{"formula": "Mo4Co3", "sg": "P6/mmm", "xc": "r2SCAN", "shortest Mo–Mo bond length [angstrom]": 2.36, "shortest Co–Co bond length [angstrom]": 2.37}
{"formula": "In2Cr3F8", "sg": "P-1", "xc": "r2SCAN+U+rVV10", "elastic modulus c11 [GPa]": 49.7, "elastic modulus c12 [GPa]": 14.0, "elastic modulus c13 [GPa]": 8.8, "elastic modulus c22 [GPa]": 27.4, "elastic modulus c23 [GPa]": 9.9, "elastic modulus c33 [GPa]": 22.1}
{"formula": "C2/c NdNbO4(010) on Fd-3m Si(110), fit 4", "xc": "r2SCAN+rVV10 with HSE06 band edges", "remark": "4f levels left out", "barrier height for holes going from NdNbO4 to Si [eV]": -3.72, "barrier height for electrons going from Si to NdNbO4 [eV]": 0.353}
{"formula": "B2 RuAl", "sg": "Pm-3m", "case": "Ti substituting for Ru, 1 in 16", "xc": "BEEF-vdW", "remark": "doubtful: it includes the strain energy of another functional's geometry", "substitution energy [eV]": 0.05}
{"formula": "BaSrMgF6", "sg": "P-31c", "xc": "r2SCAN", "formation energy relative to the convex hull [meV per atom]": 112, "E_coh [eV atom⁻¹]": 5.18, "density ρ [g cm⁻³]": 3.81}
{"formula": "Ca6N2Te3", "sg": "R-3c", "case": "for T = 300 K", "xc": "r2SCAN+rVV10", "phonon frequency below which 50% of the heat is carried [cm^-1]": 48, "phonon frequency below which 90% of the heat is carried [cm^-1]": 169}
{"formula": "ZrAuZn4", "sg": "P6/mmm", "xc": "r2SCAN", "real part of the dielectric function at 633 nm": -2.5, "imaginary permittivity ε″ at 633 nm": 17}
{"formula": "CaFe3O(PO4)3", "sg": "P21/m", "xc": "r2SCAN+U", "effective mass of electrons along the crystallographic b axis [mₑ]": 1.3}
{"formula": "perovskite CuSeO3", "sg": "Pnma", "xc": "r2SCAN+U", "largest atom-resolved magnetic moment [μ_B]": 0.70, "Js [T]": 0.20, "energy advantage of parallel spin alignment over the best alternative arrangement [meV per magnetic atom]": 3, "experiment": "saturation moment per atom 0.16 μB (powder, SQUID magnetometry in 1 T); CuSeO3 (P21/c): ordered moment 0.73 μB (for Cu, the larger of two copper sites' moments, at 1.5 K, by neutron diffraction, on a powder and a single crystal)"}
{"formula": "C11H14N4O2", "sg": "P1", "xc": "r2SCAN+rVV10", "effective mass of holes at 2° to the a-axis [mₑ]": 4.0}
{"formula": "Ca(H2PO2)2", "sg": "C2/c", "xc": "r2SCAN+rVV10", "occupation n_1s per H atom": 1.1, "normalized first moment of the occupied H 1s projected density of states about the VBM [eV]": -3.84, "occupation n_3p per P atom": 1.9, "normalized first moment of the occupied P 3p projected density of states about the VBM [eV]": -4.76, "occupation n_2p per O atom": 5.1, "normalized first moment of the occupied O 2p projected density of states about the VBM [eV]": -2.20}
{"formula": "KNaMoO2F4", "sg": "P4/nmm", "xc": "r2SCAN", "dNN(Mo–O) [angstrom]": 1.75, "dNN(Mo–F) [angstrom]": 1.93, "dNN(Na–O) [angstrom]": 2.27, "dNN(K–F) [angstrom]": 2.86}
{"formula": "Be3SiB2", "sg": "Pn-3m", "xc": "r2SCAN", "E_form [eV atom⁻¹]": -0.02}
{"formula": "N_Si at the C54-TiSi2(010)/Si(001) interface", "case": "1.35·10¹⁴ at./cm²", "xc": "r2SCAN", "remark": "another sort of site lies lower; a nearly equal site gives another shift; the contact is strongly strained; an idealized interface; this method failed its lab check", "interfacial interstitial energy relative to the main interface site [eV]": -0.96, "relative energy of a dopant substituting for Si in the 2nd atomic layer of C54 TiSi2 (main interface site = 0) [eV]": 0.04, "−E_seg for a dopant on the Si site in bulk C54-TiSi2, with E_seg = E(main interface site) − E(bulk) [eV]": 2.51, "interstitial impurity energy in bulk C54-TiSi2 relative to the main interface site [eV]": 0.99}
{"formula": "Th2SI2", "sg": "R-3m", "xc": "rev-vdW-DF2", "ionisation energy of a free-standing layer [eV]": 3.56, "ΔE_vac across an isolated layer [eV]": 0.00, "computed ΔEg (free-standing 1L − bulk) [eV]": 0.00, "net sheet magnetisation of a free-standing layer [μB per nm²]": 0}
{"formula": "CrAg8", "sg": "I4/mmm", "xc": "r2SCAN", "remark": "without LO-TO splitting", "ω_max(Γ) [cm^-1]": 176}
{"formula": "Y4LuP5", "sg": "I4/m", "xc": "PET-OMat-S (machine-learned potential)", "cell volume per atom [Å3/atom]": 22.5}
{"formula": "ordered Mg0.5Cd0.5Se", "sg": "P-4m2", "case": "Li-for-Cd substitution", "xc": "r2SCAN+rVV10 with HSE06 band edges", "remark": "further charges may be stable", "zero-phonon energy for electron capture at a centre of charge 0 [eV]": 1.88, "Franck-Condon shift dFC for capture of an electron by a center of charge 0 [eV]": 0.66, "mean phonon energy ħω for electron capture at q = 0 [meV]": 23, "lower bound on the Huang–Rhys factor S for electron capture in charge state 0": 27.9, "classical NMP barrier (e⁻ capture, initial charge state 0) [eV]": 0.57, "emission peak energy for radiative electron capture in charge state 0 [eV]": 1.23}
{"formula": "Zr5BiAs2", "sg": "I4/mcm", "xc": "r2SCAN", "electric field gradient Vzz at Bi [×10²¹ V/m²]": 14.6, "bismuth electric field gradient (EFG) asymmetry parameter": 0.00, "abs(CQ) for Bi [MHz]": 149, "highest Bi NQR frequency [MHz]": 24.8, "electric field gradient Vzz at As [×10²¹ V/m²]": 5.01, "arsenic electric field gradient (EFG) asymmetry parameter": 0.48}
{"formula": "PaRuP", "sg": "P-6m2", "xc": "r2SCAN", "CIE L*": 78, "CIELAB a*": 4, "CIELAB b*": -2, "colour coordinate C* (CIELAB)": 4}
{"formula": "Mn3CrO8", "sg": "P63mc", "case": "for T = 600 K", "xc": "r2SCAN+U", "phonon frequency below which 50% of the heat is carried [cm^-1]": 89, "phonon frequency below which 90% of the heat is carried [cm^-1]": 197}
{"formula": "CaFe2Al9", "sg": "P6/mmm", "xc": "r2SCAN", "occupation n_3d per Fe atom": 7.2, "barycentre of the filled part of the Fe 3d band referenced to the Fermi energy [eV]": -2.04, "occupation n_3p per Al atom": 2.2, "barycentre of the filled part of the Al 3p band referenced to the Fermi energy [eV]": -3.56}
{"formula": "Co6GeB2", "sg": "Immm", "xc": "r2SCAN", "mean E_vac for a set of vacancies [eV]": 0.61}
{"formula": "C9H5N", "sg": "P-1", "case": "(001) plane strained biaxially by +1.5%", "xc": "SCC-DFTB+LJ (tight binding)", "computed band gap [eV]": 3.73}
{"formula": "15R-BaMnO3", "case": "neutral Mn vacancy, 6c position, (x, y, z) = (0, 0, 0.36), manganese-rich environment", "xc": "r2SCAN+U", "change in total magnetic moment [μ_B]": 1}
{"formula": "BiMg2AlO6", "sg": "R3", "xc": "r2SCAN", "Pugh ratio (K/G)": 1.74, "longitudinal sound velocity [km s⁻¹]": 7.13, "S-wave velocity VS [km s⁻¹]": 4.07, "average sound velocity [km s⁻¹]": 4.52, "TD [K]": 613, "lower limit of lattice thermal conductivity [W/mK]": 1.8}
{"formula": "Zr0.25Ti0.75O2", "sg": "Pbca", "case": "random mixed crystal", "xc": "HSE06", "energy of the lowest conduction band near the k-point (0.32, 0.04, 0) above the valence-band top [eV]": 4.28}
{"formula": "ZrV2S2Se4", "sg": "C2/m", "xc": "rVV10", "lowest optical phonon frequency at Γ (imaginary shown as negative) [cm^-1]": 64.58}
{"formula": "MgPd5", "sg": "Cmmm", "case": "+2.4% (001) biaxial strain, out-of-plane dimension fixed", "xc": "PBEsol", "remark": "without LO-TO splitting", "ω_max(Γ) [cm^-1]": 247}
{"formula": "SrNiGe3", "sg": "I4mm", "xc": "LDA", "E_form [eV atom⁻¹]": -0.55}
{"formula": "SrBiCuS3", "sg": "Pnma", "xc": "r2SCAN shifted to the HSE06 gap", "computed absorption onset relative to the band gap [eV]": 0.32, "photon energy hν at the 10 per micron onset of direct absorption [eV]": 2.70, "direct-transition absorption coefficient α(589 nm) [per μm]": 0.29, "ideal solar conversion efficiency of a 0.5 micron thick PV cell without phonon-assisted absorption [%]": 16.3}
{"formula": "R-3c LaAlO3(11-20) on Pnma YAlO3(001)", "xc": "r2SCAN+rVV10", "work of separation (WoS) [J m⁻²]": 3.89, "shortest distance across the interface [angstrom]": 1.87, "interfacial dipole [eV]": -0.03}